What is the ionization potential of La? It is 538 kJ/mol. Lr has an ionization potential of 479 kJ/mol. In the gas phase, Sn has an ionization potential of 709 kJ/mol as a free atom. Tables give the ionization potential of Tc as 687 kJ/mol. F has an ionization potential of 1681 kJ/mol. The ionization potential of Li is 520 kJ/mol. The ionization potential of K is 419 kJ/mol. For Lu, the ionization potential is 524 kJ/mol. For Sb, the ionization potential is 831 kJ/mol. In the gas phase, Ag has an ionization potential of 731 kJ/mol as a free atom.